First-principles data

With HSE06 + SOC, we obtain for holes in zinc-blende CdSe (space group F-43m) a Seebeck coefficient at 600 K (doping 1e+18 per cm³) of 601 μV/K, a Seebeck coefficient at 600 K (doping 1e+19 per cm³) of 404 μV/K, a Seebeck coefficient at 600 K (doping 1e+20 per cm³) of 216 μV/K and a Seebeck coefficient at 600 K (doping 1e+21 per cm³) of 88 μV/K.
Calculations on YClBr2 (space group C2/m) ((001) in-plane biaxial strain of +1.5%) with PET-MAD-S 1.6+D3(BJ) (machine-learned potential) (remark: without LO-TO splitting) yield a highest zone-center phonon frequency of 260 cm⁻¹.
Calculations on 2H-CrSe2 with r2SCAN+rVV10 yield a mean phonon frequency (Cr) of 250 cm-1 and a mean phonon frequency (Se) of 157 cm-1.
Experiment gives CdTe (F-43m) a volume of 34.01 Å³/atom (diffraction). With Stillinger-Weber (force field), we obtain for CdTe (space group P42/mnm) a volume of 36.8 Å³ per atom.